Computed values

Q: What does r2SCAN with HSE06 band edges give for a beryllium-on-magnesium antisite in MgBeSe2 [#122]?
A: The transition level above valence band (+1/0) is 0.05 eV and the transition level below conduction band (+1/0) is 3.60 eV.

Task: estimate the r²SCAN result for TiP-type HfP [#194].
Answer: density 9.69 g/cm³, energy above competing phases -151 meV/atom, cohesive energy 6.31 eV/atom and states at Fermi level 0.27 per eV per atom
When HfP (P63/mmc) is measured, the density is 9.78 g/cm³ (hexagonal, theoretical density).

Q: What does HSE give for a substitutional oxygen impurity at the antimony site in TaRuSb [#216] (remark: further charges may be stable)?
A: The transition level above valence band (0/-1) is 0.55 eV, the transition level below conduction band (0/-1) is 0.75 eV, the transition level above valence band (-1/-3) is 1.06 eV and the transition level below conduction band (-1/-3) is 0.23 eV.

Q: What does HSE give for monoclinic NaVO(PO4)?
A: The sizes of the largest moments within atomic spheres (V) is 0.73 μB.

Task: estimate the r²SCAN result for Mg3RuPd2In2Ge [#38].
Answer: bulk modulus 99 GPa

Q: What does HSE06 with spin–orbit coupling give for electrons in ZnIr2Se4 [#227]?
A: The Seebeck coefficient at 300 K (doping 1e+18 per cm³) is -508 μV/K, the Seebeck coefficient at 300 K (doping 1e+19 per cm³) is -312 μV/K, the Seebeck coefficient at 300 K (doping 1e+20 per cm³) is -140 μV/K and the Seebeck coefficient at 300 K (doping 1e+21 per cm³) is -55 μV/K.

Q: What does MACE-MPA-0 (machine-learned potential) give for ScNi3Si2 [P6/mmm]?
A: The energy of formation is -0.70 eV per atom.

Q: What does r2SCAN+rVV10 with HSE06 band edges give for the rhombohedral Sr2NBr(0001)/hexagonal WSe2(0001) heterojunction?
A: The valence offset (film less substrate) is -0.735 eV and the conduction offset (film less substrate) is 0.728 eV.

Q: What does r²SCAN give for Am4NiCu3 [Pm]?
A: The electrons per atom (filled shells, Cu 3d) is 9.7 and the band centre from the Fermi level (filled shells, Cu 3d) is -3.27 eV.

Q: What does r²SCAN give for Ba2CaCrN4 [#59]?
A: The electron density of states mass is 1.5 m_e, the effective density of conduction states at 300 K is 4.6e+19 per cm³, the distance to the next conduction band is 0.43 eV, the hole mass is 1.4 m_e, the hole density of states mass is 2.5 m_e and the effective density of valence states at 300 K is 9.8e+19 per cm³.

Q: What does r²SCAN give for MgZrSn [#62]?
A: The permittivity at 633 nm (ε1) is 4.8 and the permittivity at 633 nm (ε2) is 18.

Task: estimate the r2SCAN+rVV10 result for a tetragonal PbTiO3(210)/orthorhombic PtGeSe(010) junction.
Answer: work of separation 0.80 J/m², shortest distance across 2.15 Å and interface dipole -0.39 eV

Q: What does r²SCAN give for the (100) surface of Sr4Nb5O15 [#12]?
A: The work function is 2.90 eV.

Task: estimate the r2SCAN+rVV10 result for K3NpCl7 [Cm].
Answer: distance to the next valence band of its spin 0.00 eV and distance to the valence top of the other spin 0.31 eV

Task: estimate the r²SCAN result for Ba8AgAu2N [Cmmm].
Answer: electrons per atom (filled shells, N 2p) 4.8 and band centre from the Fermi level (filled shells, N 2p) -1.96 eV

Q: What does r²SCAN give for ScAl2 [Cmmm]?
A: The density is 3.04 g/cm³, the energy above competing phases is 69 meV/atom, the cohesive energy is 4.20 eV/atom and the states at Fermi level is 0.46 per eV per atom.
Experiment gives ScAl2 (Fd-3m) a density of 3.017 g/cm³ (X-ray density).

Q: What does r2SCAN with spin–orbit coupling give for VGa [#123]?
A: The orbital moments (spins along c, V) is -0.022 μB and the orbital moments (spins along a, V) is -0.018 μB.

Task: estimate the r²SCAN result for CaLaAsTe [#160] (with the lattice vectors of CaLaAsSe).
Answer: static permittivity 16.4

Q: What does r²SCAN give for Zr2Pt9Sn [P4/mmm]?
A: The unscreened plasma energy of free electrons is 1.73 eV, the least unscreened plasma energy over polarisations is 1.49 eV, the lowest plasmon is 13.12 eV, the sunlight absorbed by an opaque piece is 42 %, the daylight through a 10 nm film is 12 % and the width of hyperbolic range is 0.00 eV.

Task: estimate the a learned potential result for SiSrAlOx glass (Si:Sr:Al = 49:42:9).
Answer: density 3.388 g/cm³, number density 66.699 atoms/nm³ and mean coordination of the cations 5.217

Task: estimate the r²SCAN result for AuZn2 [#63].
Answer: mean Bader basin volume (Au) 20.5 Å³ and mean Bader basin volume (Zn) 12.5 Å³

Task: estimate the r²SCAN result for Lu3BiO3 [#12].
Answer: shear modulus 49.9 GPa, Young's modulus 130 GPa, Poisson ratio 0.31, density 10.5 g/cm³, hydrostatic bulk modulus 111 GPa and universal anisotropy index 0.28

Task: estimate the r²SCAN result for CuScSnS3 [#62].
Answer: hole mass (along b) 1.1 m_e, hole mass (along c) 2.3 m_e and hole mass (along a) 2.6 m_e

Q: What does HSE give for the (110) surface of Mg2HgZnSe4 [I-42m] (ending in Se over 2 Mg, from the bulk band edges)?
A: The surface electron affinity is 4.15 eV.

Task: estimate the r²SCAN result for SrNb2O4 [#57] (300 K).
Answer: lattice thermal conductivity within one 100 nm grain (a) 19 W/(m K), lattice thermal conductivity within one 100 nm grain (b) 4.9 W/(m K) and lattice thermal conductivity within one 100 nm grain (c) 17 W/(m K)

Q: What does r2SCAN with spin–orbit coupling give for electrons in ilmenite-type CaSnO3?
A: The Seebeck coefficient at 900 K (doping 1e+18 per cm³) is -518 μV/K, the Seebeck coefficient at 900 K (doping 1e+19 per cm³) is -322 μV/K and the Seebeck coefficient at 900 K (doping 1e+20 per cm³) is -144 μV/K.

Task: estimate the r2SCAN with spin–orbit coupling result for holes in C6H6AgClN4O4 [#2].
Answer: highest power factor over relaxation time (300 K) 11 ×10¹⁰ W/(m K² s), highest power factor over relaxation time (600 K) 14 ×10¹⁰ W/(m K² s) and highest power factor over relaxation time (900 K) 14 ×10¹⁰ W/(m K² s)

Q: What does r²SCAN give for Mn2FeWO6 [#146]?
A: The energy of formation is -1.98 eV per atom.

Q: What does r2SCAN with HSE06 band edges give for the LaSi2/BP(110) metal-semiconductor junction (remark: this method failed a lab check: a barrier's change between two contacts on one III–V crystal; this method failed a lab check: a barrier's change between two nitrides or other such compounds on Si or Ge)?
A: The electron barrier is 1.46 eV and the hole barrier is 0.489 eV.

Task: estimate the r²SCAN result for YZnSbO [#129] (300 K).
Answer: frequency below which heat is carried (50%) 51 cm-1 and frequency below which heat is carried (90%) 373 cm-1

Task: estimate the r²SCAN result for zinc-blende BN.
Answer: bulk modulus 391 GPa
As measured, it has a bulk modulus of 395 GPa (zinc blende, single crystal, 295 K, x-ray diffraction in diamond anvil cell).

Task: estimate the r²SCAN result for the 119Sn Mössbauer spectrum of La2Pt4Zn3Sn [#115].
Answer: isomer shift against CaSnO3 or SnO2 (Sn) 1.65 mm/s, quadrupole splitting (Sn) 0.36 mm/s, field gradient Vzz (Sn) -4.36 ×10²¹ V/m² and field gradient's asymmetry (Sn) 0.00